Simulation summary

| compound | space group | case | experiment | functional | remark | result |
|---|---|---|---|---|---|---|
| rhombohedral KCrO<sub>2</sub> | R-3m | - | - | r2SCAN+U+rVV10 | - | largest atomic moment 2.46 μB; magnetisation 0.00 T; lead of parallel spins over the best other order -5 meV per magnetic atom |
| tetragonal Tl<sub>2</sub>MgBr<sub>4</sub> | I4/mmm | - | - | r2SCAN+rVV10 | - | volume 31.7 Å³ per atom |
| scheelite-type HfSiO4 | I41/a | P on Si's site | - | the study of a defect in HSE06 (on r2SCAN's structures) | - | dopant donor level below the conduction-band bottom, by HSE06 1.03 eV; defect's acceptor level by HSE06, above the valence-band top 5.70 eV; defect's deepest level by HSE06, from the nearer band edge 1.03 eV |
| AuBaLiSb2 | No. 129 | - | - | DFT-PBE | - | density 7.29 g/cm³; energy above competing phases 65 meV/atom; cohesive energy 3.06 eV/atom; states at Fermi level 0.38 per eV per atom |
| HfZrNbTe6 | Cm | sheet, 1 layer | - | PBE+D3(BJ) | - | cleavage energy 0.60 J/m² |
| rhombohedral Na<sub>2</sub>Ca<sub>6</sub>N<sub>3</sub> | R-3m | - | - | DFT (r2SCAN) | - | energy of formation -0.73 eV per atom |
| TiH2 | P42/mnm | - | TiH2 (Fm-3m): volume = 7.25 Å³/atom (diffraction) | PET-OMAD-S (machine-learned potential) | doubtful: it relaxed to a cell whose proportions differ from the given one's by over 8% | volume 7.7 Å³ per atom |
| InGa5P6 | P3m1 | +3.6% shear strain between [1-100] and [11-20] | - | DFT (r2SCAN) | - | calculated band gap 1.11 eV |
| trigonal WPo<sub>3</sub>O<sub>9</sub> | P-3 | - | - | r2SCAN+rVV10 | - | net moment 0.00 μB per atom |
| hexagonal NbSe | P-6m2 | - | - | DFT-PBE | - | volume 18.0 Å³ per atom |
| rhombohedral In<sub>3</sub>Te<sub>2</sub>Se<sub>2</sub> | R-3m | - | - | r2SCAN+rVV10 | - | exfoliation energy 18.1 meV/Å² |
| hexagonal BaCO<sub>3</sub> | P6<sub>3</sub>22 | - | BaCO3 (Pnma): density = 4.3 g/cm³ (288 K) | DFT (r2SCAN) | - | density 3.85 g/cm³; cohesive energy 6.02 eV/atom |
| triclinic Au(AsF<sub>6</sub>)F<sub>2</sub> | P-1 | - | - | r2SCAN+D4 | - | density 5.04 g/cm³ |
| Co2O(PO4) | P-1 | - | - | r2SCAN+U | - | density 4.56 g/cm³; energy above competing phases 58 meV/atom |
| tetragonal CaInSn<sub>2</sub> | P4/mmm | wavelength: 633, thickness: 10 | - | DFT-PBE | - | least plasma energy over polarisations 6.89 eV; reflectance at 633 nm 78 %; plasmonic quality −ε1/ε2 at 633 nm 1.30; lightness L* 91; redness a* -1; yellowness b* 1 |
| tetragonal In<sub>2</sub>GaAlN<sub>4</sub> | I-4 | - | - | r2SCANh | - | calculated band gap 2.02 eV |